crystal & symmetry & case & functional & remark & theoretical band gap E$_g$ [eV] & experiment \\
\hline
LiMgVO4 & Cmcm & - & DFT-HSE06 & - & 5.1 & band gap 3.43 eV (powder, UV-Vis diffuse reflectance) \\
KBaHg4 & Imm2 & - & DFT-r2SCAN & - & 0.0 & - \\
tetragonal Fe$_2$Pd$_3$Au & P4/mmm, No. 123 & - & DFT-HSE06 & - & 0.0 & - \\
orthorhombic InGa$_2$P$_3$ & Cmc2$_1$, No. 36 & (100)-plane biaxial strain: +2.4% & DSH & - & 1.8 & - \\
trigonal InMo$_3$N$_5$ & P3m1, No. 156 & - & DFT-r2SCAN & - & 0.0 & - \\
tetragonal Al$_4$CN$_2$Se & I$\bar{4}$2m, No. 121 & - & mBEEF & - & 1.0 & - \\
Ga2AlB2P5 & R3m & on the lattice of Ga2AlB2As5 & DFT-r2SCAN & - & 0.8 & - \\
orthorhombic CdPb$_3$S$_3$Se & Pmmm, No. 47 & - & DFT-HSE06 & - & 0.6 & - \\
orthorhombic CsSmGeS$_4$ & P2$_1$2$_1$2$_1$, No. 19 & - & DFT-HSE06 & 4f levels left out & 3.5 & - \\
CsRbTc2O8 & R-3m & - & DFT-HSE06 & - & 5.1 & - \\
LaTiF7 & P21/c & - & DFT-r2SCAN & - & 5.1 & - \\
monoclinic Sr$_3$(SeO$_3$)$_2$I$_2$ & C2, No. 5 & - & DFT-HSE06 & - & 5.2 & - \\
monoclinic RbLiPbSe$_2$ & C2/m, No. 12 & - & DFT-HSE06 & - & 2.1 & - \\
MgAg2GeSe4 & P1 & - & sX-LDA & - & 0.9 & - \\
cubic Cu$_6$TaNbSe$_8$ & F$\bar{4}$3m, No. 216 & - & DFT-r2SCAN & - & 1.6 & - \\
tetragonal Ag$_8$Al$_7$RhTe$_{16}$ & I$\bar{4}$, No. 82 & - & HSEsol & - & 0.0 & - \\
MgTaRh2 & I4/mmm & - & DFT-HSE06 & - & 0.0 & - \\
La3Sn2O & Pnma & - & DFT-HSE06 & - & 0.0 & - \\
monoclinic LiMgBr$_3$ & C2/m, No. 12 & - & DFT-HSE06 & - & 5.6 & - \\
orthorhombic Sc$_3$Ag$_4$Zn$_4$ & Immm, No. 71 & - & DFT-r2SCAN & - & 0.0 & - \\
orthorhombic Ba$_2$RhSb & Amm2, No. 38 & - & DFT-HSE06 & - & 0.0 & - \\
orthorhombic YMnGe$_2$ & Cmcm, No. 63 & - & DFT-r2SCAN & - & 0.0 & - \\
half-Heusler TiRhSb & F-43m & - & DFT-HSE06 & - & 1.5 & - \\
trigonal La$_6$Cu$_2$SiGeSe$_{14}$ & P3, No. 143 & uniaxially strained by -3.6% along [1$\bar{1}$00], zero transverse strain & DFT-HSE06 & - & 2.3 & - \\
triclinic K$_2$PbOTe & P$\bar{1}$, No. 2 & - & DFT-HSE06 & - & 2.5 & - \\
tetragonal Li$_2$MgCdBi$_2$ & P$\bar{4}$m2, No. 115 & - & DFT-PBEsol & - & 0.0 & - \\
CsNO3 & Pmmn & - & DSH & - & 8.8 & - \\
orthorhombic Au$_2$CdGeS$_4$ & Amm2, No. 38 & - & PBEsol+D3(BJ) & - & 0.0 & - \\
monoclinic Ca$_3$Si$_2$As$_4$ & C2/c, No. 15 & - & DFT-r2SCAN & - & 1.1 & - \\
cubic Ca2Sn & Fm-3m & -2% uniaxial strain along [001] & DFT-HSE06 & - & 1.0 & unstrained Ca2Sn (Pnma): band gap 0.9 eV (298 K, from conductivity slope or optical absorption edge, not stated which) \\
chalcopyrite AgGaTe$_2$ & - & - & PBE0 & - & 1.8 & band gap 1.32 eV (chalcopyrite, 298 K, direct) \\
monoclinic TlFeCl$_3$ & C2/c, No. 15 & - & DFT-HSE06 & - & 3.5 & - \\